Simulation summary

Q: What does r2SCAN+rVV10 give for ZrGeO4(001) with a Si2CN4(100) overlayer?
A: The work of separation is 1.79 J/m2, the shortest nearest-neighbour distance across the interface is 1.61 Å and the interface dipole is 0.994 eV.

Task: estimate the HSE06 with spin–orbit coupling result for holes in stannite Ag2CdGeSe4 (I-42m).
Answer: S (900 K, doping 1e+18 cm⁻³) 528 μV K⁻¹, S (900 K, doping 1e+19 cm⁻³) 505 μV K⁻¹, S (900 K, doping 1e+20 cm⁻³) 317 μV K⁻¹ and S (900 K, doping 1e+21 cm⁻³) 155 μV K⁻¹

Task: estimate the DFT-LDA result for Fe2Co3Ge (P-3m1).
Answer: magnetic moment 1.5 Bohr magnetons per atom

Task: estimate the r²SCAN result for LaAgGa2Al4 (P4/mmm).
Answer: 400–700 nm absorption cross section per volume of a sphere in water in the small-particle limit 11 μm²/μm³ and 700–1350 nm absorption cross section per volume of a sphere in water in the small-particle limit 4.5 μm²/μm³

Q: What does r²SCAN give for Ca2La3Ir2 (C2/m, No. 12)?
A: The resistivity–mean free path product along the worst axis is 37.3 ×10⁻¹⁶ Ω m².

Q: What does r2SCAN+rVV10 shifted to the HSE06 gap give for Ag2CO2Br2 (C2/m, No. 12)?
A: The long-wavelength limit of the optical refractive index n∞ is 1.88, the high-frequency dielectric constant is 3.52, the refractive index n (λ = 589 nm) is 1.93, the long-wavelength refractive-index anisotropy is 0.137, the birefringence at a wavelength of 589 nm is 0.144 and the constringence is 18.

Q: What does r2SCAN with HSE06 band edges give for Tb on Cd's site in Cu2CdSiTeSe3 (Cm) (in the growth that favours it most)?
A: The formation energy with the Fermi level at midgap is 1.27 eV.

Q: What does r2SCAN+U give for cobalt antimonate (CoSb2O6) (P-31m, No. 162)?
A: The average Bader volume per Co atom is 10.0 Å3, the average Bader volume per Sb atom is 9.0 Å3 and the average Bader volume per O atom is 12.8 Å3.

Task: estimate the r2SCAN+rVV10 with HSE06 band edges result for the Ga_Te defect in GaTeCl (Pnnm, No. 58) (in the growth environment that most promotes this defect) (remark: further charges may be stable; From another starting structure this defect rearranged the whole cell, so a lower form exists, its energies are upper limits, and its levels may be wrong).
Answer: charge-state -3 formation energy (EF at the VB maximum) 9.52 eV

Experiment gives Lu2V2O7 (Fd-3m) a net moment of 0.176 μB/atom (at 5 K, by magnetisation measurements, on a polycrystal).
Q: What does HSE give for pyrochlore Lu2V2O7 (Fd-3m, No. 227)?
A: The magnetic moment is 0.2 Bohr magnetons per atom.

Q: What does r2SCAN+rVV10 give for Zn(0001) with an YMg(111) overlayer?
A: The work of separation is 2.05 J/m2, the shortest nearest-neighbour distance across the interface is 2.76 Å and the contact potential is -1.51 eV.

Q: What does r²SCAN give for Ti2VSe4 (C2/m, No. 12)?
A: The elastic stiffness constant C11 is 123 GPa, the elastic stiffness constant C12 is 36.6 GPa, the elastic stiffness constant C13 is 34.7 GPa, the elastic stiffness constant C22 is 129 GPa, the elastic stiffness constant C23 is 38.2 GPa and the elastic stiffness constant C33 is 136 GPa.